Calculated properties

In experiments on InAs (F-43m), the highest zone-centre phonon is 218.7 cm⁻¹ (zinc blende, 300 K, micro-Raman backscattering). According to r2SCAN+rVV10, zinc-blende InAs [F-43m] (remark: without LO-TO splitting) has a top zone-centre optical mode of 214 cm-1.

At the DFT-r2SCAN level, Al2GaB2P5 [Cm, #8] ([010] axis strained uniaxially by +3%) (remark: without LO-TO splitting) shows a top zone-centre optical mode of 691 cm-1.

According to DFT-r2SCAN, KLi3PbO4 [P-1, #2] (remark: without LO-TO splitting) has a top zone-centre optical mode of 604 cm-1.

As measured, Nd2O3 (P-3m1) has a highest zone-centre phonon of 437 cm⁻¹ (powder, Raman spectroscopy). At the DFT-r2SCAN level, Nd2O3 [P-3m1, #164] (remark: without LO-TO splitting) shows a top zone-centre optical mode of 464 cm-1.